Calculated properties

Co3InN [Pm-3m] (on the lattice of Co3PdN) was studied in PBEsol+SOC, where its net magnetic moment μ equals 0.51 μ_B/atom.

Within PBEsol, titanium tin oxide (TiSn$_{2}$O$_{6}$) [P$\bar{3}$1m] (lattice parameters set to ZrSn$_{2}$O$_{6}$ values) is found to have a mean clamped-ion dielectric constant of 6.373, a long-wavelength refractive index n$_{∞}$ averaged over polarisation directions of 2.524 and an optical birefringence (extraordinary minus ordinary) of 0.076.

Within r²SCAN, LaPd4Ag [F-43m] is found to have a N(E$_{F}$) of 0.86 per eV per atom.

Within r2SCAN+rVV10, PuPS$_{4}$ [P$\bar{1}$] is found to have an exfoliation energy normalised by in-plane area of 14.7 meV/Å², an exfoliation energy of 52 meV/atom, a monolayer ionization energy of 5.85 eV and a depth of the monolayer conduction band minimum below the vacuum level of 5.10 eV.

Within LDA, D022 VAl$_{3}$ [I4/mmm] is found to have a lowest zone-center optical phonon frequency (negative if imaginary) of 223.9 cm⁻¹.

ZrGeTe4 [Cmc21] was studied in HSE06+D3, where its calculated bandgap energy equals 0.56 eV. Experiment gives ZrGeTe4 (Cmc21) an optical gap of 0.5 eV (roughly, an indirect gap, at room temperature, from a Tauc plot, on bulk flakes).

Within r2SCAN+SOC, TlCd$_{2}$SbO$_{6}$ [R3] is found to have a SOC-induced valence-band spin splitting of 36 meV, a SOC-induced conduction-band spin splitting of 0.00 meV and a k-linear conduction-band spin-splitting coefficient of 0.06 eV Å.

Sc8Ge3BiTe4 [R-3m] was studied in r²SCAN, where its electric field gradient V$_{zz}$ at Ge equals 0.57 ×10²¹ V/m², its (V$_{xx}$ − V$_{yy}$)/V$_{zz}$ at the Ge site equals 0.05, its Ge NQCC (absolute value) equals 2.68 MHz, its highest NQR transition frequency for Ge equals 0.446 MHz, its electric field gradient V$_{zz}$ at Bi equals 0.75 ×10²¹ V/m² and its (V$_{xx}$ − V$_{yy}$)/V$_{zz}$ at the Bi site equals 0.00.

intermetallic V$_{6}$IrGa [Amm2] was studied in r²SCAN, where its L* value equals 81, its color coordinate a* equals 4, its yellowness (b*) equals 3 and its chroma C* equals 5.

Within r2SCAN+U and HSE06, YWO4 [Cmmm] is found to have a position of the strongest infrared absorption band of 528 cm⁻¹, a band strength A of the most intense IR absorption of 2541 km/mol, a sum of IR intensities of 8083 km/mol and a frequency of the highest polar LO mode of 859 cm⁻¹.

Within HSE06, SrCaNiWO$_{6}$ [Pc] is found to have a calculated E$_{g}$^dir of 4.44 eV and a calculated SOC-corrected band gap of 4.30 eV.

Within r2SCAN+rVV10, Cs$_{3}$KSb$_{2}$O$_{5}$ [Cm] is found to have an energy above the convex hull of 19 meV/atom, an E$_{coh}$ of 3.79 eV/atom, a density of 4.57 g/cc and an E$_{form}$ (SOC) of -1.685 eV/atom.

Within r2SCAN+rVV10 with HSE06 band edges, Cl on Se's site in AgBi2Se3Cl [P21/m] (site 2e at 0.2 0.25 0.66, in the growth that favours it most) is found to have a formation energy E$_{f}$ of the defect with charge +1 for a Fermi level at the top of the valence band of -0.49 eV and a formation energy E$_{f}$ of the defect with charge 0 for a Fermi level at the top of the valence band of 0.61 eV.

Within HSE06, AlGeSe3 [P-31m] is found to have a calculated E$_{g}$^dir of 2.37 eV.

Within r2SCAN+rVV10, Nd(NO$_{3}$)$_{3}$·6H$_{2}$O [P$\bar{1}$] is found to have an average electron effective mass of 23.00 m_0.

Fe-site Mn (site 1 of 2) in intermetallic TaFe$_{2}$Pt [I$\bar{4}$m2] (substitution level 1/18) was studied in r²SCAN, where its electronic DOS in a window of about ±0.4 eV centered on the Fermi energy equals 0.622 states/eV per atom, its DOS spin polarization near E$_{F}$ equals -51.29 %, its total spin moment per cell equals 38.62 Bohr magnetons and its largest single-site spin moment (m$_{max}$) equals 3.370 Bohr magnetons.

barium mercury neptunium bromide (BaHgNpBr$_{6}$) [P312] was studied in r2SCAN+rVV10, where its μ_Hg equals -0.04 Bohr magnetons and its μ_Np equals 3.02 Bohr magnetons.

Within r2SCAN+rVV10 with HSE06 band edges, N-site S in CdCON$_{2}$H$_{4}$Cl$_{2}$ [P$\bar{1}$] (2i site at (0.48, 0.06, 0.8), in equilibrium with the host's decomposition products) is found to have a formation energy ΔE$_{f}$ with the Fermi level at the center of the bandgap of 3.13 eV.

Within r2SCAN with HSE06 band edges, Zr-site Al in NASICON-type RbZr$_{2}$(PO$_{4}$)$_{3}$ (remark: further charges may be stable) is found to have a number of singly occupied orbitals in the 0 charge state of 1 and a number of singly occupied orbitals in the -1 charge state of 0.00.

Within r²SCAN, the (0 2 1) face of K$_{2}$TeOF$_{4}$ [Cmcm] (outermost layer K, subsurface KOF$_{2}$) is found to have a scalar surface stress ½ Tr f (positive if tensile) of 0.4 N/m.

Within r2SCAN+rVV10, CsBaAcCl6 [P-31c] is found to have an average Bader charge of Cs of 0.89 e, an average Bader charge of Ba of 1.62 e, an average Bader charge of Ac of 2.26 e and an average Bader charge of Cl of -0.80 e.

A N-on-O antisite in Al$_{3}$O$_{3}$N [R$\bar{3}$m] (optimal growth conditions for forming the defect) was studied in r2SCAN with HSE06 band edges, where its formation energy E$_{f}$ of the defect with charge +3 for a Fermi level at the top of the valence band equals 1.14 eV and its formation energy E$_{f}$ of the defect with charge -1 for a Fermi level at the top of the valence band equals 3.79 eV.

A missing Ge atom in alpha-PbO2-type GeO$_{2}$ was studied in r2SCAN with HSE06 band edges (remark: further charges may be stable), where its number of singly occupied orbitals in the +1 charge state equals 1, its number of singly occupied orbitals in the 0 charge state equals 0.00, its number of singly occupied orbitals in the -1 charge state equals 3, its number of singly occupied orbitals in the -2 charge state equals 2, its number of singly occupied orbitals in the -3 charge state equals 1 and its number of singly occupied orbitals in the -4 charge state equals 0.00.

Within r²SCAN, intermetallic RuIr$_{2}$Ga$_{3}$ [Cmmm] is found to have a Re(ε) at 633 nm of 3.6 and an imaginary part of the dielectric function at 633 nm of 14.

HfTiMo2 [P4/mmm] was studied in TPSS, where its electronic DOS in a window of about ±0.2 eV centered on the Fermi energy equals 1.665 states/eV per atom and its average v$_{F}$ equals 3.782 10⁵ m/s.

Within r²SCAN, CaBiO(PO4) [P-1] (at 600 K) is found to have a cubic anharmonic force as a percentage of the harmonic force at classical thermal displacements of 19, a percent of heat-carrying phonon scattering due to four-phonon processes of 20 and a coherence contribution to lattice thermal conductivity in percent of 29.

potassium scandium hafnium sulfide (K$_{3}$Sc$_{3}$HfS$_{8}$) [R$\bar{3}$m] was studied in r²SCAN, where its atomic volume equals 24.2 Å³/atom.

Within r2SCAN+rVV10, CsK3Na2As2 [P3m1] is found to have an electron effective mass in the ab plane of 0.16 m_0 and an electron mass parallel to the c-axis of 0.20 m_0.

1L-Bi$_{2}$Te$_{3}$ on an Au(100) electrode was studied in r2SCAN+rVV10, where its energy per unit area to separate the interface into unrelaxed slabs equals 0.862 J/m2, its vertical separation d$_{z}$ at the interface equals 2.54 Å, its WF of the contact equals 5.18 eV and its VL shift on addition of the two-dimensional layer equals -0.686 eV.

Within r²SCAN, intermetallic TiNiRhAu [Pmmm] is found to have a ρλ along the worst axis of 49.2 ×10⁻¹⁶ Ω m².

Within r2SCAN shifted to the HSE06 gap, CuCo$_{2}$FeCr$_{8}$S$_{16}$ [R3m] is found to have a calculated absorption onset relative to the band gap of 0.30 eV, a direct absorption onset at α = 10 μm⁻¹ of 1.43 eV, an α at 589 nm (direct transitions only) of 36 per μm and a maximum theoretical PV efficiency for a 0.5-micrometer-thick absorber (direct absorption only) of 24.3 %.

Within r2SCAN shifted to the HSE06 gap, Rb$_{2}$SeF$_{6}$ [P$\bar{3}$m1] is found to have a long-wavelength index of refraction of 1.63, a high-frequency dielectric constant ε$_{∞}$ of 2.66, a refractive index at a wavelength of 589 nm of 1.66, a long-wavelength refractive-index anisotropy of 0.021, an optical anisotropy Δn (589 nm) of 0.020 and an Abbe number of 35.